Simulation summary

* Mg1 Mn1 Sb1 in Pnma, No. 62: r²SCAN net magnetic moment μ 0.00 μB per atom
* Cu2 La3 Sn2 in Immm, No. 71: r2SCAN+rVV10 net magnetic moment μ 0.12 μB per atom
* Mg1 O6 Ra2 Re1 in Fm-3m, No. 225: r²SCAN net magnetic moment μ 0.10 μB per atom
* CsNiI3 in P63/mmc: r2SCAN+U+rVV10 net magnetic moment μ 0.00 μB per atom
* Fe3Ir in P4/mmm: r²SCAN net magnetic moment μ 2.40 μB per atom
* Sc2CoSi2 in C2/m: PBEsol net magnetic moment μ 0.00 μB per atom
* Hg2 Po1 Te1 in Cmmm, No. 65: r2SCAN+rVV10 net magnetic moment μ 0.00 μB per atom
* Au1 Ga1 Zr1 in P6_3/mmc, No. 194: r²SCAN net magnetic moment μ 0.00 μB per atom
* ordered Sc0.5Al0.5N in Pmc2_1, No. 26: r²SCAN net magnetic moment μ 0.00 μB per atom
* S3 Sb1 Te1 in P2_1/m, No. 11: r2SCAN+rVV10 net magnetic moment μ 0.00 μB per atom
* VCo2Zn in Fm-3m: r²SCAN net magnetic moment μ 0.00 μB per atom
* As1 N1 Ni2 Sr1 in Cmcm, No. 63: r²SCAN net magnetic moment μ 0.00 μB per atom
* Fe8 Hf3 Mn1 in R3m, No. 160: r²SCAN net magnetic moment μ 1.59 μB per atom
* F1 H1 Mg1 O1 in Pnma, No. 62: r²SCAN net magnetic moment μ 0.00 μB per atom
* Cl6 In1 Sn1 V1 in P312, No. 149: r2SCAN+U+rVV10 net magnetic moment μ 0.22 μB per atom
* Ca1 La1 Ni17 in R3m, No. 160: r²SCAN net magnetic moment μ 0.50 μB per atom
* Ruddlesden–Popper SrTb2Fe2O7: r2SCAN+U+rVV10 (remark: 4f moments left out) net magnetic moment μ 0.00 μB per atom
* B2 C1 Co2 Er1 in I4/mmm, No. 139: r²SCAN (remark: 4f moments left out) net magnetic moment μ 0.00 μB per atom [experiment: saturation moment per atom 1.167 μB (polycrystal, in a saturating field, 1.4 K, high-field magnetization)]
* Bi1 La1 O12 Ta2 Y2 in C2/c, No. 15: r²SCAN net magnetic moment μ 0.00 μB per atom
* Au4 Mn1 Zn1 in C2/m, No. 12: r²SCAN net magnetic moment μ 0.00 μB per atom
* C14H14Cl2FeN3O3 in P-1, No. 2: r2SCAN+rVV10 net magnetic moment μ 0.00 μB per atom
* Ba3 Ga4 In2 in P3m1, No. 156: r²SCAN net magnetic moment μ 0.01 μB per atom
* Ac1 Rh1 in Cmcm, No. 63: r²SCAN net magnetic moment μ 0.00 μB per atom
* Cu1 Ge2 In2 N5 in R-3m, No. 166: r²SCAN net magnetic moment μ 0.00 μB per atom
* Al1 Dy1 Mg1 Pb2 in P3m1, No. 156: r²SCAN net magnetic moment μ 0.92 μB per atom
* Mn3Pd4In in I4/mmm: r²SCAN (remark: not the ground state) net magnetic moment μ 1.71 μB per atom
* Cl1 Cu7 H1 Mo3 O20 in P1, No. 1: HSE06 (remark: the magnetic order is undecided) net magnetic moment μ 0.03 μB per atom
* CoFeBr6 in C2/m: r2SCAN+U+rVV10 net magnetic moment μ 0.00 μB per atom
* Hf2ON2 in P1: r2SCAN+rVV10 net magnetic moment μ 0.00 μB per atom
* Ga3O3(AsO4) in R3m: r²SCAN net magnetic moment μ 0.00 μB per atom
* Ag1 Co1 F6 Ni1 in C2/c, No. 15: r2SCAN+U net magnetic moment μ 0.00 μB per atom
* As2 Mg1 O8 Sn1 in C2/m, No. 12: r²SCAN net magnetic moment μ 0.00 μB per atom